V₂CrRuN₄ [P3m1, #156], uniaxial strain ε = -2.4% along [11̄00] / r2SCAN meta-GGA / cell volume per atom: 8.6 Å³/atom
melt-quenched amorphous Zn₀.₇₉Ga₀.₁₃In₀.₀₈O₁.₁₀₅ / r2SCAN+rVV10 (remark: a learned potential made the glass) / vibrational specific heat (harmonic, T = 500 K): 0.548 J/(g K) / vibrational specific heat (harmonic, T = 600 K): 0.562 J/(g K)
orthorhombic CuGeO₃, structure optimized with r2SCAN+rVV10+U / r2SCAN+U+rVV10 with independent particles and HSE06's gap / high-frequency dielectric constant: 3.56 [measured: electronic permittivity = 3 (along y, axis labelled y in source)]
BaLaPd₂O₄(102) surface [P4/mmm, #123] / r2SCAN meta-GGA / specific surface energy: 0.87 J/m²
WB₂S₄ [P3̄m1, #164] / r2SCAN+rVV10 / modulus of elasticity in shear: 43 GPa / elastic modulus (E): 103 GPa
Zr₆C₃N₂ [C2/m, #12] / r2SCAN meta-GGA / C11: 396 GPa / C12: 106 GPa / C13: 108 GPa / C22: 399 GPa / C23: 110 GPa / C33: 393 GPa
SiO₂ [Ibam, #72], Bi_Si / r2SCAN, against HSE06's band edges / acceptor level above the VBM: 3.49 eV / trap depth of the deepest defect level, relative to the nearest band edge: 3.49 eV / defect luminescence band maximum: 3.06 eV / classical carrier capture barrier ΔE_b: 2.18 eV
Zr₂Te₃ [R3̄, #148] / r2SCAN+rVV10 / γ (most stable face and termination): 0.53 J/m² / WF of the most easily formed facet in its most stable termination: 4.54 eV
Co₂Ti₃P₆TeO₂₄ [R3, #146] / r2SCAN+U / energy above the convex hull: 92 meV atom⁻¹ / calculated density: 3.57 g cm⁻³ / ΔH_f (incl. SOC): -2.424 eV/atom
Ba2FeInO6 [P4/mmm] / r2SCAN+U / V_zz(Ba): -1.40 ×10²¹ V/m² / asymmetry parameter η of the Ba EFG tensor: 0.00 / size of the Ba NMR quadrupolar coupling C_Q: 7.97 MHz / position of the highest-frequency peak in the barium NQR spectrum: 3.98 MHz / V_zz(Fe): -11.3 ×10²¹ V/m² / asymmetry parameter η of the Fe EFG tensor: 0.00
IrGe [Pnma, #62] / r2SCAN meta-GGA / cell volume per atom: 15.7 Å³/atom [measured: volume = 15.37 Å³/atom (diffraction)]
B2 MgLi [Pm-3m] / r2SCAN meta-GGA / calculated density: 1.287 g cm⁻³ / ⟨d_NN⟩: 2.970 Å / lattice constant a: 3.429 Å / Li–neighbour distance averaged over the 8 closest atoms: 2.970 Å
SrBe₂Si₂O₇ [Pmn2₁, #31] / r2SCAN meta-GGA / number of electrons in occupied 3p states per Si atom: 0.9 / occupied Si 3p band center relative to the valence band maximum: -4.09 eV / number of electrons in occupied 2p states per O atom: 5.1 / occupied O 2p band center relative to the valence band maximum: -2.43 eV
Ca₅Zn₃ [I4/mcm, #140], dilute solid solution of tin / r2SCAN meta-GGA (remark: it replaces Zn; with a chemical potential of -0.51 eV for the replaced atom) / solution energy referenced to the solute's elemental chemical potential: -2.25 eV
Au₃In [Pmmn, #59], biaxially strained by +2.25% in the (001) plane, cell otherwise fixed / SOGGA (remark: doubtful) / energy difference ΔE with respect to the unstrained lattice: 16.79 meV atom⁻¹
LuScO₄ [Cm, #8] / SevenNet-0 (machine-learned potential) / bulk elastic modulus: 118 GPa
R-3 ZnPtF6(01-12) on P4/mmm Ca3BN3(110) / r2SCAN+rVV10 / W_sep: 1.43 J/m² / shortest nearest-neighbor distance across the interface: 2.22 Å
LaNiCuAl₂ [P4/nmm, #129] / r2SCAN meta-GGA / width of the hyperbolic frequency range: 0.00 eV / avg. Im ε_inter for λ from 800 to 2500 nm: 37
Rb₃ErNb₂O₈ [P3̄m1, #164] / HSE06 hybrid DFT (remark: 4f levels left out) / calculated bandgap: 5.97 eV
InAlN2 [Pna21], (110) surface, ending in InN over InN, from the bulk band edges / HSE06 hybrid DFT / surface IP: 6.02 eV
MgSeO₄ [Cmcm, #63] / r2SCAN meta-GGA / maximum eigenvalue of the hole effective-mass tensor: 9.32 mₑ / vertical energy spacing from the valence band edge to the next band below: 0.70 eV / minimum VB1–VB2 splitting over states near the VBM: 0.17 eV / splitting between the spin-up and spin-down valence band maxima: 0.00 eV
Ba₂YInS₅ [Cmc2₁, #36] / r2SCAN+rVV10 (remark: without LO-TO splitting) / highest-frequency Γ mode without LO–TO splitting: 357 1/cm
GaB₃N₂As₂ [Imm2, #44] / r2SCAN+D3(BJ) / E_form: 0.09 eV/atom
CuInSb [Fmmm, #69] / LDA (VWN) / density of electronic states g(E) within roughly 0.2 eV on either side of the Fermi level: 0.375 states/eV per atom
ZnInPS [R3m], V on Zn's site / r2SCAN with HSE06 band edges / zero-phonon line for electron capture in charge state +1: 0.94 eV / Franck-Condon shift d_FC for capture of an electron by a center of charge +1: 0.36 eV / ⟨ħω⟩ (e⁻ capture, initial q = +1): 27 meV / Huang–Rhys factor (lower bound) for electron capture in the +1 charge state: 13.1 / classical nonradiative multiphonon (NMP) barrier for electron capture in charge state +1: 0.23 eV / PL band maximum ħω_max for radiative capture of a CBM electron in charge state +1: 0.58 eV
ferroelectric LiNbO₃ [R3c, #161], conduction electrons / r2SCAN + spin-orbit coupling / thermopower S with 1e+18 carriers/cm³ at 900 K: -854 μV/K / thermopower S with 1e+19 carriers/cm³ at 900 K: -656 μV/K / thermopower S with 1e+20 carriers/cm³ at 900 K: -457 μV/K / thermopower S with 1e+21 carriers/cm³ at 900 K: -260 μV/K
Cu₅Al [F4̄3m, #216] / r2SCAN meta-GGA / density of electronic states g(E) within roughly 0.2 eV on either side of the Fermi level: 0.438 states/eV per atom / Drude ħω_p (rms average over x, y and z): 7.823 eV / orientation-averaged ρλ product: 7.375 10⁻¹⁶ Ω m²
Mg₄Sc₅In₃S₁₆(11̄0) surface [P1, #1] / r2SCAN+rVV10 / specific surface energy: 0.79 J/m²
HfNbCSn [P6̄m2, #187] / DFT (PBEsol) / bulk elastic modulus: 164 GPa
Ca3HfZr2N6 [C2/m] / r2SCAN meta-GGA / lattice vibrational free energy at 50 K: 62 meV atom⁻¹ / lattice vibrational free energy at 100 K: 61 meV atom⁻¹ / lattice vibrational free energy at 200 K: 53 meV atom⁻¹ / lattice vibrational free energy at 298 K: 37 meV atom⁻¹ / lattice vibrational free energy at 600 K: -49 meV atom⁻¹ / lattice vibrational free energy at 1000 K: -219 meV atom⁻¹
Ta₂Nb₃Mo₂ [R3̄m, #166] / r2SCAN meta-GGA / modulus of elasticity in shear: 49 GPa / elastic modulus (E): 135 GPa
LaNiPdSn2 [P4/nmm] / r2SCAN meta-GGA / interband imaginary permittivity ε″ at 0.5 eV: 53 / interband imaginary permittivity ε″ at 0.75 eV: 33 / interband imaginary permittivity ε″ at 1 eV: 25 / interband imaginary permittivity ε″ at 1.25 eV: 19 / interband imaginary permittivity ε″ at 1.5 eV: 14 / interband imaginary permittivity ε″ at 2 eV: 13